First-principles data

When Tl3CS3Cl (R3m) is calculated with HSE06 hybrid DFT, the computed E_g is 1.17 eV. We ran r2SCAN meta-GGA on Cs1 Cu1 Se4 (P21) and found that its density ρ is 4.53 g cm⁻³, its decomposition energy (negative if stable) is 10 meV atom⁻¹ and its cohesive energy is 2.95 eV atom⁻¹. When B4 Fe1 Lu1 (Cmmm) is calculated with r2SCAN meta-GGA, the shear modulus G is 196.3 GPa and the modulus of elasticity is 448 GPa. When Al8 Mn4 Th1 (I4/mmm) is calculated with r2SCAN meta-GGA, the maximum local magnetic moment is 2.93 Bohr magnetons, the spontaneous magnetization is 0.00 T, the Fermi-level spin polarization magnitude is 0.0 % and the energy by which FM order is favored over the best competing order is -7 meV per magnetic atom. We ran HSE06 hybrid DFT on hexagonal La2O3 (P-3m1) and found that its computed E_g is 5.28 eV. Measurements on it find a band gap of 5.4 eV. When Hf4 Li4 Os3 (I4/mmm) is calculated with r2SCAN meta-GGA, the density ρ is 10.75 g cm⁻³, the decomposition energy (negative if stable) is 114 meV atom⁻¹, the cohesive energy is 5.42 eV atom⁻¹ and the density of states at the Fermi energy is 0.49 per eV per atom. We ran r2SCAN meta-GGA on Mo2CGe (P-6m2) and found that its lowest q = 0 optical phonon frequency ν_opt (minus sign if imaginary) is 182.2 cm^-1, its phonon resistivity ρ_ph perpendicular to c at T = 300 K is 32.49 uOhm cm, its phonon contribution to the c-axis resistivity at 300 K is 15.12 uOhm cm, its λ_ep is 0.359 and its 300 K electron mean free path is 6.787 nm. When Ag1 Cl5 Pd1 Rb2 (P4/mmm) is calculated with HSE06 hybrid DFT, the computed E_g^dir is 2.59 eV, the density ρ is 3.48 g cm⁻³ and the decomposition energy (negative if stable) is 26 meV atom⁻¹. When Al1 B1 P1 Sb1 (P3m1) is calculated with GW (G0W0@PBEsol), the computed smallest direct gap is 1.797 eV. We ran r2SCAN meta-GGA on B3 H1 K1 (I4/mmm) and found that its shear modulus G is 28 GPa and its modulus of elasticity is 69 GPa. We ran DFT (PBE) on Cu3 Mg2 Si1 (P63/mmc) and found that its density ρ is 5.14 g cm⁻³, its decomposition energy (negative if stable) is -74 meV atom⁻¹, its cohesive energy is 3.26 eV atom⁻¹ and its density of states at the Fermi energy is 0.22 per eV per atom. When Be1 O4 W1 (F-43m) is calculated with r2SCAN meta-GGA, the density ρ is 3.58 g cm⁻³, the decomposition energy (negative if stable) is 45 meV atom⁻¹ and the cohesive energy is 6.34 eV atom⁻¹. We ran r2SCAN+rVV10 on KAuSb (P63/mmc) and found that its density ρ is 6.37 g cm⁻³, its cohesive energy is 2.91 eV atom⁻¹ and its density of states at the Fermi energy is 0.55 per eV per atom. We ran DFT (PBEsol) on TiSiO4 (I-4m2) (+1.2% uniaxial strain along [110]) and found that its strain energy is 0.986 meV atom⁻¹ and its uniaxial normal stress (compression negative) is 2.767 GPa. We ran r2SCAN+U on Co5 Li1 O6 (C2/m) and found that its density ρ is 5.86 g cm⁻³. We ran HSE06 hybrid DFT on a zinc blende AlP(110) slab (thickness t = 11.6 Å) and found that its computed smallest direct gap is 2.407 eV. When bulk AlP (F-43m) is measured, the smallest direct gap is 3.62 eV (experimental value from Madelung's handbook). When Bi1 F2 Se1 Tl1 (P3m1) is calculated with r2SCAN+rVV10, the density ρ is 7.76 g cm⁻³ and the cohesive energy is 3.46 eV atom⁻¹. We ran r2SCAN meta-GGA on a neutral O vacancy in Ba2BiPuO6 (C2/m) (O-rich) and found that its E_f is 3.34 eV. We ran SCAN on Cd1 Te1 ((001) biaxial strain, ε = +2%) and found that its strain energy is 3.514 meV atom⁻¹ and its mean in-plane stress (negative in compression) is 0.749 GPa. We ran r2SCAN+rVV10 on As1 Ca1 Na1 (P4/nmm) and found that its density ρ is 2.58 g cm⁻³, its decomposition energy (negative if stable) is 130 meV atom⁻¹ and its cohesive energy is 3.05 eV atom⁻¹. We ran r2SCAN+rVV10 on Mn2 Ni1 Sb1 (P4/nmm) and found that its maximum local magnetic moment is 3.89 Bohr magnetons, its spontaneous magnetization is 0.20 T, its Fermi-level spin polarization magnitude is 28 % and its energy by which FM order is favored over the best competing order is -42 meV per magnetic atom. We ran HSE06 hybrid DFT on Cd1 I3 Na1 (Fmmm) and found that its enthalpy of formation is -0.96 eV atom⁻¹. When Ruddlesden-Popper Sr3Fe2O6 (I4/mmm) is calculated with HSE06 hybrid DFT, the density ρ is 5.16 g cm⁻³. When Cd3 Ge4 Te7 (R3) is calculated with r2SCAN+rVV10, the enthalpy of formation is -0.19 eV atom⁻¹. We ran MACE-MPA-0 (machine-learned potential) on C2 Hf1 Mo1 W1 (R3m) (remark: without LO-TO splitting) and found that its highest-frequency Γ mode without LO–TO splitting is 593 cm^-1. When MnVO3 (Pna21) is calculated with r2SCAN meta-GGA, the density ρ is 4.71 g cm⁻³, the decomposition energy (negative if stable) is 21 meV atom⁻¹ and the cohesive energy is 5.67 eV atom⁻¹. We ran LAK on Ba1 Mg1 P2 Zn1 (P3m1) and found that its density ρ is 3.97 g cm⁻³ and its decomposition energy (negative if stable) is 6 meV atom⁻¹. We ran r2SCAN+U on Li8Co3RuO12 (P3m1) and found that its enthalpy of formation is -1.69 eV atom⁻¹. We ran r2SCAN meta-GGA on Ni3 Sc1 (Pmmn) and found that its density ρ is 7.18 g cm⁻³, its decomposition energy (negative if stable) is 76 meV atom⁻¹, its cohesive energy is 4.82 eV atom⁻¹ and its density of states at the Fermi energy is 0.67 per eV per atom. We ran DD-r2SCANH with spin-orbit coupling on N2 Sn1 Zr1 (R3m) and found that its lowest direct band-to-band transition energy minus band gap in DD-r2SCANH is 0.78 eV. When As1 Li1 Mo1 O6 (R3) is calculated with r2SCAN meta-GGA, the density ρ is 4.99 g cm⁻³, the decomposition energy (negative if stable) is 126 meV atom⁻¹ and the cohesive energy is 4.74 eV atom⁻¹. Measurements on As1 Li1 Mo1 O6 (Pna21) find a density of 4.43 g/cm³ (X-ray density). When Cl2 La1 (I4/mmm) is calculated with r2SCAN meta-GGA, the net magnetization is 0.00 μB/atom.